{"compound": "Ag2NiSnF8", "space_group": "P2/m", "method": "r²SCAN+U", "antiferromagnetic-to-paramagnetic transition temperature [K]": 2.1, "T_MFA [K]": 3.3, "Weiss constant θ [K]": -3.8, "magnon bandwidth [meV]": 0.92, "maximum spin-wave velocity [km/s]": 0.81, "lowest magnon velocity [km/s]": 0.13}
{"compound": "orthorhombic GdScO3", "method": "r2SCAN", "antiferromagnetic-to-paramagnetic transition temperature [K]": 4.7, "T_MFA [K]": 6.5, "Weiss constant θ [K]": -5.9, "magnon bandwidth [meV]": 0.50, "maximum spin-wave velocity [km/s]": 0.17, "observed": "Néel temperature 2.6 K (by magnetisation and heat capacity, on a single crystal), Curie-Weiss temperature -6 K (approximate, Curie-Weiss fit 1.2-80 K, magnetic susceptibility)"}
{"compound": "CsGdS4", "space_group": "P4/nbm", "method": "r²SCAN+rVV10", "antiferromagnetic-to-paramagnetic transition temperature [K]": 3.9, "T_MFA [K]": 12, "Weiss constant θ [K]": -18, "magnon bandwidth [meV]": 0.85, "maximum spin-wave velocity [km/s]": 0.37}
{"compound": "LaFeC", "space_group": "Fmmm", "method": "r2SCAN", "remark": "The state that began with all its spins parallel has moments of quite other sizes, and lies 16 meV per spin above this order in r2SCAN+rVV10, which is far less than in the model. So its spins don't follow the model, and none of these values can be relied on", "antiferromagnetic-to-paramagnetic transition temperature [K]": 289, "T_MFA [K]": 424, "Weiss constant θ [K]": -271, "magnon bandwidth [meV]": 285, "maximum spin-wave velocity [km/s]": 110, "lowest magnon velocity [km/s]": 23}
{"compound": "MnPS4", "space_group": "P-1", "method": "r²SCAN+rVV10", "antiferromagnetic-to-paramagnetic transition temperature [K]": 34, "T_MFA [K]": 81, "Weiss constant θ [K]": -16, "magnon bandwidth [meV]": 14, "maximum spin-wave velocity [km/s]": 4.9, "lowest magnon velocity [km/s]": 1.5}
{"compound": "Mn3In2F8", "space_group": "C2/m", "method": "r²SCAN+U+rVV10", "antiferromagnetic-to-paramagnetic transition temperature [K]": 7.2, "T_MFA [K]": 21, "Weiss constant θ [K]": 14, "magnon bandwidth [meV]": 3.7, "maximum spin-wave velocity [km/s]": 0.27}
{"compound": "ZnCoAl4O8", "space_group": "F-43m", "method": "r²SCAN+U", "antiferromagnetic-to-paramagnetic transition temperature [K]": 1.9, "T_MFA [K]": 5.9, "Weiss constant θ [K]": -18}
{"compound": "TaV2Pt", "space_group": "Ama2", "method": "r2SCAN", "remark": "With all its spins parallel, the crystal lies 87 meV per spin above this order in r2SCAN, which is far less than in the model. So its spins don't follow the model, and none of these values can be relied on", "antiferromagnetic-to-paramagnetic transition temperature [K]": 479, "T_MFA [K]": 886, "Weiss constant θ [K]": -556, "magnon bandwidth [meV]": 275, "maximum spin-wave velocity [km/s]": 66}
{"compound": "LaMo2F11", "space_group": "Ibam", "method": "r²SCAN+U", "antiferromagnetic-to-paramagnetic transition temperature [K]": 14, "T_MFA [K]": 42, "Weiss constant θ [K]": -47, "magnon bandwidth [meV]": 9.8, "maximum spin-wave velocity [km/s]": 3.7, "lowest magnon velocity [km/s]": 1.2}
{"compound": "V6ZnAl5", "space_group": "Immm", "method": "r2SCAN", "remark": "The state that began with all its spins parallel has lost its moments, and lies 106 meV per spin above this order in r2SCAN, which is far less than parallel spins do in the model. So its spins don't follow the model, and none of these values can be relied on", "antiferromagnetic-to-paramagnetic transition temperature [K]": 1980, "T_MFA [K]": 2530, "Weiss constant θ [K]": -1600, "magnon bandwidth [meV]": 801, "maximum spin-wave velocity [km/s]": 210}
{"compound": "NaMnF3", "space_group": "R3c", "method": "r²SCAN+U", "antiferromagnetic-to-paramagnetic transition temperature [K]": 58, "T_MFA [K]": 81, "Weiss constant θ [K]": -81, "magnon bandwidth [meV]": 8.3, "maximum spin-wave velocity [km/s]": 3.0, "observed": "NaMnF3 (Pnma): Néel temperature 66.2 K, Curie-Weiss temperature -117 K"}
{"compound": "Mg6RuO8", "space_group": "Fm-3m", "method": "r2SCAN", "antiferromagnetic-to-paramagnetic transition temperature [K]": 5.2, "T_MFA [K]": 14, "Weiss constant θ [K]": -41, "magnon bandwidth [meV]": 10, "maximum spin-wave velocity [km/s]": 6.4, "lowest magnon velocity [km/s]": 4.1}
{"compound": "GeVO4", "space_group": "Cmmm", "method": "r²SCAN+U", "antiferromagnetic-to-paramagnetic transition temperature [K]": 13, "T_MFA [K]": 56, "Weiss constant θ [K]": -62, "magnon bandwidth [meV]": 25, "maximum spin-wave velocity [km/s]": 11, "lowest magnon velocity [km/s]": 2.5}
{"compound": "C32H30Mn2N2O10", "space_group": "P-1", "method": "r²SCAN+rVV10", "antiferromagnetic-to-paramagnetic transition temperature [K]": 1.1, "T_MFA [K]": 4.8, "Weiss constant θ [K]": -4.8, "magnon bandwidth [meV]": 0.46, "maximum spin-wave velocity [km/s]": 0.25}
{"compound": "K6Co2O5", "space_group": "P4_2/mnm", "method": "r2SCAN", "antiferromagnetic-to-paramagnetic transition temperature [K]": 24, "T_MFA [K]": 329, "Weiss constant θ [K]": -336, "magnon bandwidth [meV]": 31, "maximum spin-wave velocity [km/s]": 12}
{"compound": "CoSO4", "space_group": "Cmcm", "method": "r²SCAN+U", "antiferromagnetic-to-paramagnetic transition temperature [K]": 18, "T_MFA [K]": 24, "Weiss constant θ [K]": -31, "magnon bandwidth [meV]": 6.2, "maximum spin-wave velocity [km/s]": 2.9, "lowest magnon velocity [km/s]": 0.39, "observed": "Néel temperature 15.5 K (α, CrVO4 type), Curie-Weiss temperature -47 K (α)"}